Q: What does DFT-r2SCAN give for AlB2-type CaGa2 (P6/mmm)?
A: The density is 4.35 g/cc, the cohesive energy is 3.17 eV/atom and the density of states at the Fermi energy is 0.45 per eV per atom.

Q: What does DFT-PBE give for CuAu-ordered GaAlAs<sub>2</sub> (P-4m2) (+1.6% uniaxial strain along [001], other dimensions held)?
A: The hole effective mass (harmonic mean over directions) is 0.143 m0.

Experiment gives K3SbTe3 (P213) a volume of 40.09 Å³/atom (diffraction).
Q: What does r²SCAN+rVV10 give for K<sub>3</sub>SbTe<sub>3</sub> (R3m)?
A: The V/N is 38.5 Å^3/atom.

Q: What does DFT-r2SCAN give for rock-salt PaAs (wavelength: 633, thickness: 10)?
A: The smallest principal value of ħω_p is 2.61 eV, the optical reflectivity at a wavelength of 633 nm is 25 %, the localized surface plasmon resonance quality factor −ε<sub>1</sub>/ε<sub>2</sub> at 633 nm is 0.00, the lightness in CIE L*a*b* colour space is 59, the colour coordinate a* is 4 and the b* component in CIE L*a*b* color space is -16.

Q: What does DFT (LDA) give for neutral Ge on the Si site (site 2 of 4) in SnSi<sub>4</sub>C<sub>3</sub>Ge<sub>2</sub> (Cm) (30-atom cell)?
A: The mean outward NN displacement Δr around the defect is 0.041 Å and the max. displacement of host atoms is 0.055 Å.

Task: estimate the DFT-PBE result for Ca<sub>5</sub>Sb<sub>3</sub> (I4/mcm).
Answer: net spin moment 0.12 μ_B/atom

Q: What does DFT-r2SCAN give for SrPd<sub>3</sub>Cu<sub>2</sub> (P6/mmm)?
A: The density is 8.48 g/cc, the signed distance to the hull of all other phases (positive above) is 2 meV atom⁻¹, the cohesive energy is 4.04 eV/atom and the density of states at the Fermi energy is 0.36 per eV per atom.

Task: estimate the GFN1-xTB (tight binding) result for GeSiC<sub>2</sub> (R3m) (-2.4% biaxial strain in the (11-20) plane).
Answer: V/N 11.8 Å^3/atom

Task: estimate the r²SCAN+rVV10 result for RbNaTe (Pnma).
Answer: net spin moment 0.00 μ_B/atom

Q: What does MACE-MPA-0+D3(BJ) (machine-learned potential) give for Na<sub>2</sub>BaMgN<sub>2</sub>O<sub>8</sub> (P-3)?
A: The bulk modulus B<sub>0</sub> is 66 GPa.

Task: estimate the rev-vdW-DF2 result for an isolated sheet of orthorhombic SiP (Cmc2<sub>1</sub>) (2 layers).
Answer: cleaving energy 0.33 J/m²

Q: What does r²SCAN+rVV10 give for LiMnP (Pnma)?
A: The V/N is 15.1 Å^3/atom.

Task: estimate the DFT-r2SCAN result for PbGa<sub>2</sub>S<sub>4</sub> (I-4).
Answer: heat of formation -0.77 eV/atom

Task: estimate the r²SCAN+rVV10 result for TaAs (P-6m2).
Answer: net spin moment 0.00 μ_B/atom

As measured, PbTiO3 (tetragonal perovskite, P4mm) has a static permittivity of 200 (298 K).
Task: estimate the DFT-PBEsol result for PbTiO<sub>3</sub> (R3m).
Answer: static relative permittivity 218.8

Q: What does DFT-HSE06 give for ZnIBr (Pmmn)?
A: The computed electronic band gap is 3.21 eV.